Computed values

DFT-r2SCAN predicts that Ga3VO7 in C2 has a net magnetization of 0.0 μB per atom. DFT-HSE06 gives orthorhombic Sc$_{2}$Te$_{2}$Se in Immm, #71 (remark: doubtful) a calculated energy gap of 0.3 eV. r2SCAN+rVV10 gives amorphous Sb19Te47S34 (remark: a learned potential made the glass) a density of 4.92 g/cm^3. r2SCAN+rVV10 gives monoclinic Ba$_{5}$CrN$_{5}$ in C2/m, #12 (at 300 K) a cubic anharmonicity of the forces at classical thermal amplitudes as a percentage of the harmonic term of 15, a 4ph percentage of the scattering rate of heat-carrying modes of 4 and a percentage of lattice thermal conductivity from wave-like tunnelling of 7. r2SCAN+rVV10 predicts that 2H-SnS2 in P-3m1 has a lattice thermal conductivity κ$_{a}$ at room temperature from r2SCAN BTE calculations of 16.14 W m⁻¹ K⁻¹, a lattice thermal conductivity along the b axis at room temperature (BTE, r2SCAN) of 16.14 W m⁻¹ K⁻¹, a lattice thermal conductivity κ$_{L}$ in the c direction at room temperature from the phonon BTE with the r2SCAN functional of 2.32 W m⁻¹ K⁻¹, a Λ at κ$_{cum}$/κ$_{L}$ = 0.5 (r2SCAN phonon BTE, 300 K) of 65.0 nm, an average lattice thermal conductivity κ$_{L}$ at room temperature without isotope scattering (Boltzmann transport equation, r2SCAN) of 11.75 W m⁻¹ K⁻¹ and a fractional four-phonon contribution to the inverse lifetime of heat-carrying phonons at room temperature from Boltzmann transport theory at the r2SCAN level of 3.9 %. Experiment gives SnS2 (P-3m1) a thermal conductivity of 3.45 W/(m K) (nanostructure, 16 nm, in the basal plane, 295 K, microfabricated thermoelectric measurement platform). r2SCAN+rVV10 with HSE06 band edges predicts that Fddd SrN6(011) on Fm-3m RbF(100) has a valence band offset of SrN$_{6}$ with respect to RbF of 1.04 eV and a conduction band offset of SrN$_{6}$ with respect to RbF of -1.79 eV. DFT (LDA) predicts that trigonal CdZn$_{2}$Te$_{3}$ in P3m1, #156 has an average volume per atom of 29 A^3/atom. DFT-r2SCAN gives orthorhombic CaLaNi$_{2}$Al$_{4}$ in Amm2, #38 a Ca 3d PDOS at E$_{F}$ (states/eV/Ca atom) of 0.41, a La 5d PDOS at E$_{F}$ (states/eV/La atom) of 1.17, a La 4f PDOS at E$_{F}$ (states/eV/La atom) of 0.073, a Ni 3d PDOS at E$_{F}$ (states/eV/Ni atom) of 0.35 and an Al 3p PDOS at E$_{F}$ (states/eV/Al atom) of 0.45. PET-OMat-S+D3(BJ) (machine-learned potential) gives cubic LiNbRuGe in F-43m, #216 an average volume per atom of 14 A^3/atom. HSE06 + spin-orbit coupling predicts that electrons in Sr3Mo2N6 in Imm2 has a thermoelectric power (TEP) at room temperature with doping of 1e+18 per cubic centimetre of -515 μV K⁻¹, a thermoelectric power (TEP) at room temperature with doping of 1e+19 per cubic centimetre of -317 μV K⁻¹, a thermoelectric power (TEP) at room temperature with doping of 1e+20 per cubic centimetre of -127 μV K⁻¹ and a thermoelectric power (TEP) at room temperature with doping of 1e+21 per cubic centimetre of -40 μV K⁻¹. DFT-r2SCAN gives orthorhombic MgIr$_{2}$Si in Cmcm, #63 an incompressibility of 198 GPa. DFT-r2SCAN gives holes trapped by the film itself in amorphous In$_{0.1429}$Ga$_{0.1429}$Zn$_{0.1429}$O$_{0.5714}$ (mean over sites) (remark: the same calculation in HSE06 failed its lab check; a learned potential made the glass) a (+1/+2) CTL above the VBM of 0.00 eV, a (0/+1) CTL above the VBM of -0.07 eV and a (0/+2) CTL above the VBM of -0.03 eV.